First-principles data

formula  symmetry  system  theory  remark  formation energy per atom [eV/atom]  experiment
ScNi  Pm-3m  -  rVV10  -  -0.53  formation enthalpy -89.3 kJ/mol (by direct synthesis calorimetry)
MoV$_4$  R$\bar{3}$m, rhombohedral  -  HSE  doubtful: it includes the strain energy of another functional's geometry  -0.06  -
HfZrAs2  P-6m2  -  r²SCAN  -  -1.24  -
TeSeO$_4$  Ima2, orthorhombic  -  HSE  -  -0.81  -
Sr$_3$PBr$_3$  I4$_1$32, cubic  -  r2SCAN+rVV10  -  -2.09  -
VW$_2$NbC$_4$  Cmm2, orthorhombic  -  HSE  -  -0.14  -
Bi$_2$Sr$_2$Te$_5$  P$\bar{3}$m1, trigonal  -  r2SCAN+rVV10  -  -1.02  -
tolbachite (copper(II) chloride)  C2/m, monoclinic  -  r2SCAN+rVV10  -  -0.80  formation enthalpy -220.1 kJ/mol (298 K)
La2ZnO4  C2/m  -  r²SCAN  -  -3.05  -
BaGeV$_2$O$_8$  P$\bar{3}$, trigonal  -  r²SCAN  -  -2.59  -
In$_2$AlGa$_2$Sb$_5$  R3m, rhombohedral  -  r²SCAN  -  -0.22  -
Sn$_3$Si$_4$Ge$_2$C$_3$  Cm, monoclinic  -  LAK  doubtful: it includes the strain energy of another functional's geometry  0.45  -
Ru$_7$Hf$_4$Si$_6$  Im$\bar{3}$m, cubic  -  r²SCAN  -  -0.81  -
beta-copper pyrovanadate  -  -  r2SCAN+U  -  -1.79  -
RaCuB2O5  C2  -  GGA-PBEsol  -  -2.20  -
Al$_2$Ga$_2$PSb$_3$  Amm2, orthorhombic  -  GGA-PBEsol  -  -0.16  -
Sr2Ni4Ga3Ge  P-4m2  -  r²SCAN  -  -0.40  -
GaCdSbTe  Pmn2$_1$, orthorhombic  -  r2SCAN+rVV10  -  -0.33  -
Ti$_2$NbTe$_6$  C2/m, monoclinic  two-dimensional (2D) nanosheet, 1L  rev-vdW-DF2  -  -0.51  -
C14 Laves phase NbFe2  P63/mmc  -  revPBE+D3  -  -0.17  formation enthalpy -40.8 kJ/mol (C14 Laves (MgZn2 type), drop solution calorimetry)
TaAgCs$_2$Te$_4$  Fddd, orthorhombic  -  r2SCAN+rVV10  -  -0.80  -
CsN$_2$H$_5$  Pnma, orthorhombic  -  r²SCAN  -  -0.39  -
Co$_3$Cu$_3$Te$_2$O$_{16}$  P1, triclinic  -  r2SCAN+U  -  -0.84  -
Sn2SeTe  Pmmn  -  LDA  doubtful: it includes the strain energy of another functional's geometry  -0.27  -